Formula  Symmetry  Case  Method  Remark  Result  measured
BaRuSbO6  P312, no. 149  at a temperature of 600 K  DFT (r2SCAN)  -  v_median of heat carriers along the axis of largest κ 2.0 km/s; median phonon lifetime (heat-carrying modes, κ_max direction) 4.4 ps  -
BaTe  Pm-3m  -  r²SCAN+rVV10  -  cv at 298 K 0.186 J/(g K)  -
ScHfN2  P4/mmm  (110) surface, 4.5 Å film  DFT-LDA  -  density of states N(E) averaged over approximately EF ± 0.2 eV 0.312 states/eV per atom  -
ScNiPtIn  F-43m, no. 216  -  DFT (r2SCAN)  -  imaginary part of the interband dielectric function at 0.5 eV 100; imaginary part of the interband dielectric function at 0.75 eV 55; imaginary part of the interband dielectric function at 1 eV 21; imaginary part of the interband dielectric function at 1.25 eV 23; imaginary part of the interband dielectric function at 1.5 eV 16; imaginary part of the interband dielectric function at 2 eV 11  -
cadmium diphosphide (CdP2)  Pna21, no. 33  holes  HSE06 + SOC  -  peak thermoelectric power factor per relaxation time at 300 K 18 ×10¹⁰ W/(m K² s); peak thermoelectric power factor per relaxation time at 600 K 49 ×10¹⁰ W/(m K² s); peak thermoelectric power factor per relaxation time at 900 K 68 ×10¹⁰ W/(m K² s)  -
Ba2Co(SeO3)2Cl2  Pnnm, no. 58  -  r²SCAN+U  -  vibrational contribution to the free energy at 50 K 52 meV/atom; vibrational contribution to the free energy at 100 K 49 meV/atom; vibrational contribution to the free energy at 200 K 33 meV/atom; vibrational contribution to the free energy at 298 K 8 meV/atom; vibrational contribution to the free energy at 600 K -106 meV/atom; vibrational contribution to the free energy at 1000 K -314 meV/atom  -
Mg3Cu8In  P3m1, no. 156  -  DFT (r2SCAN)  -  absorption cross section per particle volume (C_abs/V) for a small sphere immersed in water, 400 to 700 nm 19 μm²/μm³; absorption cross section per particle volume (C_abs/V) for a small sphere immersed in water, 700 to 1350 nm 2.2 μm²/μm³  -
Sr2Rh2P  C2/c, no. 15  -  DFT (r2SCAN)  -  elastic stiffness constant C44 28.2 GPa; elastic stiffness constant C55 43.0 GPa; elastic stiffness constant C66 22.4 GPa; elastic stiffness constant C15 -9.3 GPa; elastic stiffness constant C25 8.7 GPa; elastic stiffness constant C35 -17.8 GPa  -
RbCuO2  Cmcm  -  r²SCAN+rVV10  -  formation enthalpy -1.16 eV atom⁻¹  -
Ba2MnSnTe5  Cmc21, no. 36  -  r²SCAN+rVV10  -  Fermi-level DOS projected onto Ba 5d orbitals (per eV per Ba atom) 0.021; Fermi-level DOS projected onto Mn 3d orbitals (per eV per Mn atom) 0.075; Fermi-level DOS projected onto Sn 5s orbitals (per eV per Sn atom) 0.011; Fermi-level DOS projected onto Sn 5p orbitals (per eV per Sn atom) 0.007; Fermi-level DOS projected onto Te 5s orbitals (per eV per Te atom) 0.002; Fermi-level DOS projected onto Te 5p orbitals (per eV per Te atom) 0.10  -
Pb6S5  C2/m, no. 12  -  r²SCAN+rVV10  -  CIE L* 70; CIE 1976 a* coordinate -3; CIELAB b* (+ yellow, − blue) -6; CIELAB chroma C* 6  -
Mg7Pd2Ag  P3m1  -  DFT (r2SCAN)  -  mean Bader charge on magnesium atoms 1.43 e; mean Bader charge on palladium atoms -3.46 e; mean Bader charge on silver atoms -3.09 e  -
CsNa2Bi  Pmmn, no. 59  -  r²SCAN+rVV10  -  Na quadrupolar coupling constant CQ (absolute value) 4.47 MHz; highest zero-field quadrupole resonance frequency of the Na nuclei 2.24 MHz; zz component of the Bi electric-field-gradient tensor in its principal axis system 13.5 ×10²¹ V/m²; (Vxx − Vyy)/Vzz at the Bi site 0.17; Bi quadrupolar coupling constant CQ (absolute value) 138 MHz; highest zero-field quadrupole resonance frequency of the Bi nuclei 22.9 MHz  -
strontium hydride iodide (SrHI)  P4/nmm, no. 129  holes  HSE06 + SOC  -  peak thermoelectric power factor per relaxation time at 300 K 3.9 ×10¹⁰ W/(m K² s); peak thermoelectric power factor per relaxation time at 600 K 10 ×10¹⁰ W/(m K² s); peak thermoelectric power factor per relaxation time at 900 K 19 ×10¹⁰ W/(m K² s)  -
PdHfF6  Fm-3m  (100) surface, ending in F over PdHfF4, from the bulk band edges  hybrid DFT (HSE06)  -  conduction band minimum below the vacuum level 5.15 eV  -
Ni  Pm-3n  -  r²SCAN-L  -  density of states N(E) averaged over approximately EF ± 0.2 eV 2.033 states/eV per atom; spin polarization ratio near the Fermi energy -83.69 %; maximum site-projected spin moment 0.651 μ_B  Ni (fcc, Fm-3m): ordered moment = 0.6 μB (for Ni, 0 K, neutron diffraction)
Ca5Ge3O11  P-1  -  GW (G0W0 from r²SCAN)  -  calculated Eg (direct) 6.22 eV; QP renormalization factor Z_VBM 0.78; quasiparticle weight at the conduction band minimum 0.85; calculated band gap in the presence of spin-orbit coupling 6.22 eV; calculated SOC-corrected minimum direct gap 6.22 eV  -
PbSi2CGe2  P3m1, no. 156  under biaxial strain of +3% in the (11-20) plane  DFT (PBEsol)  -  frequency of the lowest Γ-point optical mode (negative values denote imaginary frequencies) 57.60 cm⁻¹  -
Hf4Ni2S  C2/m  -  DFT (r2SCAN)  -  imaginary part of the interband dielectric function at 0.5 eV 46; imaginary part of the interband dielectric function at 0.75 eV 37; imaginary part of the interband dielectric function at 1 eV 36; imaginary part of the interband dielectric function at 1.25 eV 34; imaginary part of the interband dielectric function at 1.5 eV 27; imaginary part of the interband dielectric function at 2 eV 18  -
Sc3InO  Pm-3m  -  DFT (r2SCAN)  -  DOS at the Fermi level 0.65 per eV per atom  -
Ac2SnS5  Pbam  119Sn Mössbauer spectrum  DFT (r2SCAN)  -  isomeric shift of Sn referred to CaSnO3 or SnO2 1.32 mm/s; quadrupole splitting ΔEQ of Sn -0.45 mm/s; zz component of the Sn electric-field-gradient tensor in its principal axis system 4.99 ×10²¹ V/m²; (Vxx − Vyy)/Vzz at the Sn site 0.80  -
Ba3Mg2Ag4  C2/m, no. 12  -  DFT (r2SCAN)  -  Fermi-level DOS projected onto Ba 5d orbitals (per eV per Ba atom) 1.08; Fermi-level DOS projected onto Ag 4d orbitals (per eV per Ag atom) 0.031  -
Hf4GeP  P4/mcc, no. 124  -  DFT (r2SCAN)  -  occupation n_5d per Hf atom 3.1; barycentre of the filled part of the Hf 5d band referenced to the Fermi energy -2.10 eV; occupation n_4s per Ge atom 1.2; barycentre of the filled part of the Ge 4s band referenced to the Fermi energy -9.44 eV; occupation n_4p per Ge atom 3.0; barycentre of the filled part of the Ge 4p band referenced to the Fermi energy -3.57 eV  -
RbGaCr2O8  C2/m, no. 12  at a temperature of 300 K  DFT (r2SCAN)  -  thermal-conductivity-weighted median phonon group velocity 1.9 km/s  -
Sr3CaHf4O12  Pm, no. 6  europium incorporated on the calcium sublattice  r²SCAN with HSE06 band edges  Its formation energy is below zero at every Fermi level, so either the crystal takes up this defect in bulk, or a competing phase that would limit it isn't listed  ZPL for capture of a valence-band hole (initial charge state 0) 3.05 eV; Franck–Condon shift for hole capture at charge 0 0.87 eV; ⟨ħω⟩ (h⁺ capture, initial q = 0) 50 meV; Huang–Rhys factor S (lower bound, hole capture, q = 0) 17.4; classical activation energy for non-radiative capture of a hole by the defect with charge 0 1.37 eV; peak emission energy Eem for hole capture at charge 0 (if radiative) 2.18 eV  -
Y2Ir2Sn  C2/c, no. 15  193Ir Mössbauer spectrum  DFT (r2SCAN)  -  isomer shift (IS) at the Ir site relative to Ir metal 1.22 mm/s  -
zinc monoselenide (ZnSe)  P3m1, no. 156  -  Stillinger-Weber (force field)  -  volume per atom 22.8 Å³ per atom  ZnSe (F-43m): volume = 22.55 Å³/atom (diffraction)
Cd2CP2O6Cl2·5H2O  P-1, no. 2  -  r²SCAN+rVV10  -  elastic stiffness constant C24 4.9 GPa; elastic stiffness constant C25 0.1 GPa; elastic stiffness constant C26 13.1 GPa; elastic stiffness constant C34 -0.3 GPa; elastic stiffness constant C35 -0.6 GPa; elastic stiffness constant C36 -0.4 GPa  -
LaYIn2  P4/mmm, no. 123  -  DFT (r2SCAN)  -  formation enthalpy -0.59 eV atom⁻¹  -
barium magnesium diphosphate (BaMgP2O7)  P21/c, no. 14  -  DFT (r2SCAN)  -  modulus of rigidity 34.6 GPa; Young's modulus E 87.9 GPa; transverse contraction ratio 0.27; density 3.73 g/cm^3; K 58.8 GPa; universal anisotropy 1.3  -
CdSe(110) (F-43m)/Dy2O2Te(103) (I4/mmm) interface  -  -  r²SCAN+rVV10 with HSE06 band edges  4f levels left out  valence band offset Ev(CdSe) − Ev(Dy2O2Te) -0.748 eV; conduction band offset Ec(CdSe) − Ec(Dy2O2Te) -1.03 eV  -
PdAgO2  Pmna, no. 53  -  SCAN+rVV10  -  volume per atom 13.3 Å³ per atom  -